We ran DFT (r2SCAN) on ZrAu2Zn8 (Immm) and found that its calculated Eg^SOC is 0.00 eV.
When Hf2ZrSe6 (C2/m) is calculated with r2SCAN+rVV10, the band gap pressure coefficient is -122 meV/GPa, the calculated volume deformation potential of the band gap aV is 3.29 eV, the calculated derivative of the smallest direct gap with respect to ln V is 2.67 eV and the hydrostatic bulk modulus is 27.0 GPa.
When ScCoSi (P4/nmm) is calculated with hybrid DFT (HSE06), the formation energy from the elements is -0.71 eV atom⁻¹.
We ran DFT (r2SCAN) on Pr2Ru2O7 (Fd-3m) (remark: 4f levels left out) and found that its calculated band gap is 0.13 eV. In the lab, Pr2Ru2O7 (Fd-3m) shows a band gap of 0.25 eV (at an unstated temperature, from the optical conductivity).
We ran DFT (r2SCAN) on Y5Ni2Bi (I4/mcm) and found that its Y–Ni nearest-neighbor distance is 2.86 Å and its Y–Bi nearest-neighbor distance is 3.31 Å.
We ran r2SCAN+rVV10 on La2PbSb (Cmcm) and found that its electronic density of states at the Fermi level N(EF) is 0.52 per eV per atom.
We ran hybrid DFT (HSE06) on In4Si3GeO14 (P1) and found that its cell volume per atom is 12.1 Å3/atom.
We ran GW (G₀W₀@r2SCAN) on K3LiP2O7 (C2221) and found that its calculated band gap is 8.70 eV.
When Hf4TeS (Amm2) is calculated with DFT (r2SCAN), the formation energy from the elements is -0.78 eV atom⁻¹.
When Nb2CoIrNi8 (Pmn21) (2 + 2 superlattice) is calculated with DFT (PBEsol), the electronic density of states near the Fermi level (within about 0.4 eV) is 1.088 states/eV per atom, the spin polarization near the Fermi level is -25.71 % and the largest atomic spin magnetic moment is 1.452 Bohr magnetons.
We ran DFT (r2SCAN) on PbTa3S6 (P63/mcm) (remark: metallic, and in good metals electrons carry most of the heat) and found that its bulk modulus divided by modulus of rigidity is 1.60, its longitudinal sound velocity is 4.29 km s⁻¹, its transverse wave speed cT is 2.50 km s⁻¹, its Debye sound velocity vD is 2.78 km s⁻¹, its Debye temperature is 296 K and its glass limit of κ_lat is 0.66 W m⁻¹ K⁻¹.
We ran r2SCAN+rVV10 on CsPbYO3 (P21/m) and found that its electron effective mass for density of states calculations is 2.3 m0, its conduction-band effective DOS at 300 K is 8.8e+19 cm⁻³, its energy separation to the next conduction band is 0.61 eV, its effective hole mass is 1.9 m0, its valence band DOS mass is 2.2 m0 and its NV (300 K) is 8.1e+19 cm⁻³.
When Nb3Mo7 (C2/m) is calculated with DFT (r2SCAN), the hyperbolic spectral bandwidth Δ(ħω) is 0.00 eV and the average interband dielectric loss factor ε″ over the 800–2500 nm band is 32.
We ran r2SCAN+rVV10 on SrGeSe3 (C2/m) (remark: without LO-TO splitting) and found that its highest optical phonon frequency at Γ is 316 cm-1.
We ran DFT (PBEsol) on the Y3Ni2Zn(101) surface (P4/mmm) (film 6.5 angstroms in thickness) and found that its work function Φ is 3.50 eV.
When SmHIBr (R3m) is calculated with r2SCAN+rVV10, the electron effective mass is 1.10 m0.
We ran PBEsol+DMFT at 600 K, paramagnetic on CaNb3O8 (Cm) and found that its DMFT mass enhancement is 1.67, its DMFT-calculated electronic heat capacity coefficient per f.u. is 29.2 mJ/(mol K²), its equal-time local moment from DMFT is 1.452 Bohr magnetons and its DMFT persistent local moment is 0.48 Bohr magnetons.
We ran r2SCAN+rVV10 on C16H12ClFO2S (P-1) and found that its cell volume per atom is 10.2 Å3/atom.
We ran hybrid DFT (HSE06) on InSe3 (P1) and found that its calculated band gap is 1.45 eV.
We ran r2SCAN+U on BiCo3O8 (C2/m) and found that its Co–O nearest-neighbor distance is 1.86 Å and its Bi–O nearest-neighbor distance is 2.15 Å.
We ran r2SCAN+rVV10 on Cu3SbTe4 (Pmn21) and found that its calculated band gap is 0.00 eV.
When HgCd2Te2Se (Cmc21) is calculated with HSE06 + spin-orbit coupling, the intrinsic thermopower at 600 K with a scattering rate proportional to the density of states is -648 μV K⁻¹ and the intrinsic thermopower at 900 K with a scattering rate proportional to the density of states is -426 μV K⁻¹.
When PdPt14Al (Amm2) is calculated with DFT (r2SCAN), the principal component of the electric field gradient at the palladium site is 2.80 ×10²¹ V/m², the EFG asymmetry parameter η at the Pd site is 0.07, the unsigned quadrupole coupling constant (QCC) of Pd is 44.7 MHz, the highest zero-field quadrupole resonance frequency of the Pd nuclei is 13.4 MHz, the principal component of the electric field gradient at the aluminum site is -0.51 ×10²¹ V/m² and the EFG asymmetry parameter η at the Al site is 0.77.
When Y3BiO3 (C2/m) is calculated with r2SCAN + spin-orbit coupling (remark: The undoped crystal's own electrons and holes change the coefficient by 10 μV/K or more up to 10¹⁹ per cm³ at 600 K and up to 10¹⁹ at 900 K, and the second set's often at heavier doping and lower temperature too. Those values hang on the gap, and on giving electrons and holes the same relaxation time. r2SCAN usually makes a gap too narrow. HSE06 gives these bands a gap of 0.70 eV), the thermoelectric power of the undoped crystal along its lowest-resistivity direction at 300 K is 790 μV K⁻¹, the thermoelectric power of the undoped crystal along its lowest-resistivity direction at 600 K is 450 μV K⁻¹, the thermoelectric power of the undoped crystal along its lowest-resistivity direction at 900 K is 334 μV K⁻¹, the Seebeck coeff. (intrinsic, 2nd most conductive direction, 300 K) is -625 μV K⁻¹, the Seebeck coeff. (intrinsic, 2nd most conductive direction, 600 K) is -358 μV K⁻¹ and the Seebeck coeff. (intrinsic, 2nd most conductive direction, 900 K) is -281 μV K⁻¹.
We ran DFT (r2SCAN) on Ir4Rh5Ni (P4/mmm) (uniaxial ε_[001] = -1.5%, ε⊥ = 0) and found that its mean nearest-neighbour (NN) spacing is 2.641 Å, its shortest Ni nearest-neighbour distance is 2.542 Å and its d_max from Ni to its first coordination shell is 2.701 Å.
When Al2CS (Pna21) is calculated with DFT (r2SCAN), the bulk modulus is 120 GPa.
When YCo3B2 (P6/mmm) (at 10 GPa) is calculated with hybrid DFT (HSE06), the lowest optical phonon frequency at Γ (imaginary shown as negative) is 180.3 cm-1.
We ran DFT (r2SCAN) on a neutral La vacancy in LaB6 (Pm-3m) (La-rich regime) and found that its energy of formation is 4.13 eV.
When ZnIr2S4 (Fd-3m) is calculated with DFT (r2SCAN), the average total dielectric constant (electronic + ionic) is 11.7, the mean energy ⟨ħω⟩ of the polar phonon modes is 23 meV and the mean phonon frequency is 31 meV.
When ScTaCr4 (F-43m) is calculated with DFT (r2SCAN), the mean atoms-in-molecules (AIM) charge on Sc is 1.48 e, the mean atoms-in-molecules (AIM) charge on Ta is 0.42 e and the mean atoms-in-molecules (AIM) charge on Cr is -0.47 e.
When CaCr(PO4)2 (C2/m) is calculated with hybrid DFT (HSE06), the optical permittivity ε_opt is 3.80, the refractive index is 1.95, the linear birefringence is 0.362, the below-gap reflectance is 0.104 and the electronic polarizability is 16.2 Å³ per formula unit.
We ran DFT (PBEsol) on Hf4TiMo (Amm2) (under an applied pressure of 8 GPa) and found that its electronic density of states near the Fermi level (within about 0.2 eV) is 1.287 states/eV per atom.